## monoclinic bismuth orthotantalate (BiTaO4) [#13]
r2SCAN+rVV10 results
theoretical E_g^dir: 3.17 eV
experiment: BiTaO4 (P-1): band gap 3.06 eV (powder, UV-vis diffuse reflectance)

## tetragonal Sr3CaMn2FeO10 [#107]
DFT (r2SCAN) results
D_calc: 5.30 g/cm³
energy above the convex hull of competing phases: 27 meV atom⁻¹
cohesive energy (E_coh): 5.34 eV/atom
electronic density of states at the Fermi level N(E_F): 0.07 per eV per atom